Computed values

Cu2HgSiSe2Te2 (#40) / GGA-PBEsol / formation energy -0.1 eV per atom
SrMg3TiN4 (#88) / HSE / calculated band gap 3.6 eV
Sr2ScGaS5 (#36), Sr vacancy, site 4a at 0 0.12 0, in the growth that favours it most / r²SCAN with HSE06 band edges (remark: further charges may be stable) / formation energy with Fermi level at valence band top (charge +1) 1.74 eV / formation energy with Fermi level at valence band top (charge 0) 2.18 eV / formation energy with Fermi level at valence band top (charge -2) 4.16 eV
europium dihydride (#62) / r²SCAN / energy above hull 0.0 meV/atom / cohesive energy 2.97 eV/atom / density 6.38 g/cm³
chromium orthovanadate (#9) / r²SCANh / largest atomic moment 2.36 μB / magnetisation 0.58 T / lead of parallel spins over the best other order 2 meV per magnetic atom [observed: CrVO4 (Cmcm): ordered moment = 2.1 μB (powder, for Cr, 4.2 K, low-resolution neutron diffraction)]
Ca4Al6WO16 (#217) / HSE / calculated least direct gap 5.54 eV / calculated band gap with spin-orbit coupling 5.54 eV / calculated least direct gap with spin-orbit coupling 5.54 eV
Rh2Pt4Sb (#12) / r²SCAN / width of hyperbolic range 0.00 eV / mean interband ε2 from 800 to 2500 nm 77
Co3F8·2H2O (P-1) / r²SCAN+U / mean electron effective mass 23.00 electron masses
YAu8Ga2 (#12) / r²SCAN / resistivity times mean free path along worst axis 27.2 ×10⁻¹⁶ Ω m²
Nb12VSn3 (#47) / r²SCAN / volume 18 Å³ per atom
cadmium(II) chloride (#166) / r²SCAN+rVV10 / mean phonon frequency (Cd) 99 cm-1 / mean phonon frequency (Cl) 174 cm-1
AgIn5Se8 (#111), Mg substituting for In, site 1b at 0.5 0.5 0.5 / HSE / transition level above valence band (0/-1) 0.18 eV / transition level below conduction band (0/-1) 1.00 eV